Simulation summary

Q: What does r2SCAN give for In3Nb3W3N8 (P3, trigonal) (no spin)?
A: The mean atomic volume is 13.3 A^3/atom.

Task: estimate the HSE12s result for LiPdP (F-43m, cubic).
Answer: mean atomic volume 14.6 A^3/atom

Task: estimate the r2SCAN result for MgPtAl (P-62m).
Answer: mean atomic volume 16.8 A^3/atom

Task: estimate the PBEsol result for V4NiGaC2 (P-6m2, hexagonal).
Answer: mean atomic volume 11.1 A^3/atom

Q: What does r2SCAN+U give for Ra2GdNpO6 (Fm-3m, cubic)?
A: The mean atomic volume is 17.3 A^3/atom.

Q: What does r2SCAN give for Nb6C2ON3 (Cm, monoclinic)?
A: The mean atomic volume is 11.7 A^3/atom.

Task: estimate the r2SCAN+rVV10 result for Ca4SnO5 (I4/m, tetragonal).
Answer: mean atomic volume 14.2 A^3/atom

Task: estimate the revM06 result for cesium hexafluorouranate(V) (CsUF6) (R-3, rhombohedral).
Answer: mean atomic volume 18.1 A^3/atom
Experimentally, CsUF6 (R-3) has a volume of 19.58 Å³/atom (diffraction).

Task: estimate the r2SCAN+U result for NaCu3F7 (C2/c, monoclinic).
Answer: mean atomic volume 11.8 A^3/atom
As measured, NaCu3F7 (C2/c) has a volume of 12.06 Å³/atom (diffraction).

Task: estimate the r2SCAN result for InSi6 (P-3m1, trigonal).
Answer: mean atomic volume 21.4 A^3/atom

Task: estimate the HSE06 result for MgLa2ZrO6 (R-3).
Answer: mean atomic volume 13.1 A^3/atom

Task: estimate the r2SCAN result for Sc3Pt4Zn (P4/mmm, tetragonal).
Answer: mean atomic volume 16.8 A^3/atom